First-principles data

DFT-r2SCAN predicts that Y4Ni3Pt [Pmm2] has a unscreened plasma energy of free electrons of 4.04 eV, a least unscreened plasma energy over polarisations of 2.62 eV, a lowest plasmon of 12.98 eV, a plasmonic quality −ε1/ε2 at 633 nm of 0.21, a sunlight absorbed by an opaque piece of 40 % and a daylight through a 10 nm film of 25 %.
DFT-r2SCAN predicts that Be1 Gd2 O6 Si1 [R-3, rhombohedral] has a density of 7.84 g/cm³ and a cohesive energy of 6.61 eV/atom.
DFT-r2SCAN gives substitutional In on the Co site in CsCl-type CoSi [Pm-3m, cubic] (site fraction 1/16) a density of states within about 0.4 eV of the Fermi level of 0.508 states/eV per atom, a spin polarisation near the Fermi level of -49.77 %, a net spin moment of the cell of 10.94 μB and a largest spin moment on one atom of 0.915 μB.
DFT-r2SCAN gives Cd1 In1 Rh1 [Fddd, orthorhombic] a net moment of 0.0 μB per atom.
r2SCAN+rVV10 predicts that K2CeSc2Se6 [C2/m] has an elastic constant (C44) of 18.0 GPa, an elastic constant (C55) of 16.8 GPa, an elastic constant (C66) of 26.6 GPa, an elastic constant (C15) of -6.5 GPa, an elastic constant (C25) of 8.1 GPa and an elastic constant (C35) of 0.4 GPa.
DFT-r2SCAN predicts that Ga1 Ru4 Ti5 [P4/mmm, tetragonal] has a shear modulus of 99.1 GPa, a Young's modulus of 255 GPa, a Poisson ratio of 0.29, a density of 8.11 g/cm³, a hydrostatic bulk modulus of 200 GPa and a universal anisotropy index of 0.16.
DFT-r2SCAN gives Mg1 O6 Si2 Zn1 [C2/c, monoclinic] (600 K) a lattice thermal conductivity within one 100 nm grain (a) of 2.4 W/(m K), a lattice thermal conductivity within one 100 nm grain (b) of 2.1 W/(m K) and a lattice thermal conductivity within one 100 nm grain (c) of 4.8 W/(m K).
DFT-r2SCAN predicts that C3 Hf2 Zr1 [Immm, orthorhombic] has an energy of formation of -1.1 eV per atom.
DFT-HSE06 gives AgInTe2 [P-4m2] a calculated band gap of 0.7 eV. Measurements on AgInTe2 (I-42d) find a band gap of 0.96 eV.
DFT-r2SCAN predicts that Ca3Ni2Sn3 [Cmcm] has a bulk modulus of 60 GPa.
DFT-r2SCAN gives Bi2O(SeO4)2 [P-1] a hole mass (at 3° from a) of 3.3 m_e, a hole mass (at 3° from b) of 8.4 m_e and a hole mass (at 2° from the normal to the ab plane) of 38 m_e.
DFT-HSE06 predicts that K3Mg2Cl6F [I4/mmm] has a calculated band gap of 6.5 eV.
PET-OMat-S (machine-learned potential) gives Au1 Sr4 Zn1 [P4/mmm, tetragonal] a bulk modulus of 18 GPa.
self-consistent phonons (a learned potential corrected by r2SCAN, on DFT's structure as the potential relaxed it when warm) gives delta-FeAl3Si2 [Pbcn, orthorhombic] (temperature: 300) a lowest static frequency in the superlattice at 300 K by SCPH in a potential corrected to r2SCAN of 73 cm⁻¹, a static frequency of the softest mode that doubles the cell at 300 K by SCPH in a potential corrected to r2SCAN of 73 cm⁻¹, a static frequency of the lowest optical mode at Γ at 300 K by SCPH in a potential corrected to r2SCAN of 104 cm⁻¹, an anharmonicity σ, with zero-point motion, at 300 K by SCPH in a potential corrected to r2SCAN of 0.20, a volume at 300 K by SCPH in a potential corrected to r2SCAN of 14.40 Å³ per atom and a vibrational free energy at 300 K by SCPH in a potential corrected to r2SCAN of 22.2 meV per atom.
DD-RSH-CAM with spin-orbit coupling gives β-TaON a calculated excess of the least direct gap over the band gap by DD-RSH-CAM of 0.20 eV.
DFT-r2SCAN gives Ge1 Li1 P1 [R3m, rhombohedral] a volume of 23 Å³ per atom.